Crystal; Symmetry; Case; Functional; Remark; Result; experiment
Y2Pt9Ag; P4/mmm; neutral Pt vacancy (site 4 of 4), 24-atom cell, from the pure elements; BEEF-vdW; doubtful: it includes the strain energy of another functional's geometry; formation enthalpy 0.90 eV; -
YCu; Pm-3m; -; B3LYP; -; mean atomic volume 21.8 Å^3/atom; -
AgYAs2; Pnma; -; DFT (r2SCAN); -; average imaginary part of the interband relative permittivity (800–2500 nm) 16; -
Bi2ZnBa2; Ibam; under uniaxial strain of -2.4% in the [010] direction; hybrid DFT (HSE06); -; "lattice constant a 7.406 Å; length of lattice vector b 14.11 Å; c 7.163 Å; crystal density 6.727 g/cm3; avg. NN distance r_NN 3.076 Å; minimum first-shell distance around Ba 3.408 Å"; Bi2ZnBa2 (Ibam): a = 7.28, b = 14.325, c = 7.089 Å (200 K, diffraction, on the paper's own axes)
IrN2; P21/c; -0.5% uniaxial strain along [010]; MS1; -; electron effective mass m* 1.47 m_0; -
MoTa2Ti; P4/mmm; -; DFT (r2SCAN); -; "Bader volume averaged over Ti sites 11.8 Å^3; Bader volume averaged over Ta sites 19.3 Å^3; Bader volume averaged over Mo sites 18.1 Å^3"; -
InCo2Y; Pmma; neutral vacancy on the In sublattice, in the indium-rich limit; DFT (r2SCAN); -; "unrelaxed formation energy E_f 1.97 eV; ΔM_net 0.3 Bohr magnetons"; -
MgHfTa; Cmme; -; DFT (r2SCAN); -; "Im ε_inter at ħω = 3 eV 13; Im ε_inter at ħω = 5 eV 8.2"; -